Calculated properties

Crystal; Space group; System; expt.; Method; Remark; Result
LaPdNi3B; P6/mmm; neutral La vacancy (V(La)) (18-fold site), 36-atom supercell, referenced to the pure elements; -; r2SCAN+rVV10+SOC; doubtful: it includes the strain energy of another functional's geometry; E_form 3.11 eV
wurtzite HgTe; P6_3mc; -; "HgTe (F-43m): shear modulus 14.7 GPa, Young's modulus 39.4 GPa (290 K, Hill average from single-crystal stiffnesses), Poisson's ratio 0.344 (isotropic average of measured elastic constants), bulk modulus 47.59 GPa; HgTe (zincblende, F-43m): density 8.1 g/cm³ (300 K)"; r2SCAN+rVV10; -; "elastic shear modulus 12.8 GPa; elastic modulus (E) 34.9 GPa; ν 0.36; crystal density 7.84 g/cm^3; K 42.8 GPa; universal elastic anisotropy index 0.38"